First-principles data

B3 beryllium telluride, +1.6% biaxial strain in the (001) plane
functional: GW (G0W0@PBE)
calculated minimum direct energy gap: 4.532 eV
measured: unstrained BeTe (zinc blende, F-43m): smallest direct gap = 4.1 eV (300 K, optical reflection)

cubic Li₃AgBr₄ in No. 221
functional: HSE06@PBE
calculated bandgap: 2.51 eV

Mg3Sb2 in P-3m1, -1.5% uniaxial strain along [11-20], other dimensions held
functional: DFT (PBEsol)
remark: without LO-TO splitting
highest phonon wavenumber at q = 0 (without LO–TO splitting): 250 cm^-1

wurtzite boron phosphide
functional: DFT (PBEsol)
E_f: -0.43 eV per atom
measured: BP (cubic, F-43m): formation enthalpy = -29 kcal/mol, or -0.629 eV/atom (295 K, from violet phosphorus)

monoclinic HgBO₂ in No. 5
functional: hybrid DFT (HSE06)
mean atomic volume: 17.9 Å³ per atom

tetragonal Rh₄Ir₅Au in No. 99
functional: DFT (PBEsol)
E_f: 0.01 eV per atom

hexagonal NaZn₄SbTe₃ in No. 186
functional: DFT (r2SCAN)
magnetic moment: 0.00 Bohr magnetons per atom

orthorhombic chromium oxybromide (CrOBr) in No. 59
functional: r2SCAN+rVV10
remark: the magnetic order is undecided
magnetic moment: 1.00 Bohr magnetons per atom

Rb2Na3(CN2)2(N3) in Fmmm
functional: DFT (r2SCAN)
E_f: -0.44 eV per atom

antifluorite K2Se in Fm-3m, at 3 GPa
functional: DFT (PBEsol)
Hill shear modulus: 8.25 GPa
VRH-averaged elastic modulus E: 22.68 GPa
C11: 42.03 GPa
C12: 24.03 GPa
C44: 7.79 GPa

trigonal Li₂MnN₂ in No. 164
functional: DFT (r2SCAN)
E_f: -0.64 eV per atom

trigonal InGaN₂ in No. 156
functional: GW (G0W0@PBE)
calculated bandgap: 0.95 eV
measured: In0.5Ga0.5N (alloy, wurtzite, P63mc): band gap = 1.75 eV (film, 295 K, optical absorption)